First-principles data

Br6 Na3 Np1 (space group P21/c)
functional: r²SCAN+U
magnetization: 0.15 T

As2 Ba3 O8 (space group R-3m)
functional: r2SCAN
average volume per atom: 15.8 Å³ per atom
lab value: volume = 15.63 Å³/atom (diffraction)

Al2 As1 Bi3 In2 (space group Pmm2)
functional: SevenNet-l3i5 (machine-learned potential)
average volume per atom: 34.4 Å³ per atom

InScAl2Sb4 (space group I-4)
functional: r2SCAN
remark: without LO-TO splitting
highest phonon wavenumber at q = 0 (without LO–TO splitting): 300 cm^-1

amorphous Zr0.36Ir0.26Cu0.21Ta0.17
functional: r2SCAN
remark: a learned potential made the glass; this method failed its lab check
total thermal conductivity k (100 K): 1.79 W m⁻¹ K⁻¹
total thermal conductivity k (150 K): 2.54 W m⁻¹ K⁻¹
total thermal conductivity k (200 K): 3.26 W m⁻¹ K⁻¹
total thermal conductivity k (250 K): 3.97 W m⁻¹ K⁻¹
total thermal conductivity k (400 K): 6.09 W m⁻¹ K⁻¹
total thermal conductivity k (500 K): 7.51 W m⁻¹ K⁻¹

GaAl3O6 (space group P-1)
functional: r2SCAN
average volume per atom: 9.6 Å³ per atom

Na2AgCl3 (space group Immm), +1% biaxial strain in the (001) plane
functional: PBEsol+D3(BJ)
minimum optical phonon frequency ω_min at the Γ point (imaginary modes negative): 53.52 cm^-1

Ge1 O1 Rb1 (space group I4/mmm)
functional: mTASK
density of states N(E) averaged over approximately E_F ± 0.2 eV: 0.157 states/eV per atom

NaGaGe2O6 clinopyroxene, holes in the valence band
functional: HSE06 + SOC
peak relaxation-time-normalized power factor at 300 K: 12 ×10¹⁰ W/(m K² s)
peak relaxation-time-normalized power factor at 600 K: 20 ×10¹⁰ W/(m K² s)
peak relaxation-time-normalized power factor at 900 K: 21 ×10¹⁰ W/(m K² s)

largely disordered Al3Ti on amorphous HfO2 with 4.5 O/nm² between them
functional: r2SCAN
remark: a learned potential made the glass; this method failed its lab check
effective work function: 3.551 eV

Ca3CoRhO6 (space group C2/c)
functional: r²SCAN+U shifted to the HSE06 gap
n (λ = 589 nm, E at 37° to c): 1.83
refractive index n_b at 589 nm: 1.94
n(589 nm) at 40° from the a axis: 2.99

Mg1 O12 P3 Ti2 (space group R-3c)
functional: HSE06
max. abs. magnetic moment per Ti atom (within atomic spheres): 0.36 μB